First-principles data

compound, symmetry, theory, result, experimental value
TlIn2NpCl6, C2/m, r2SCAN+rVV10, mean electron effective mass 1.50 m_e, -
tetragonal CsO2, -, LAK, lattice constant a 4.381 Å; lattice constant c 7.298 Å, "a = 4.477, c = 7.35 Å (293 K, diffraction)"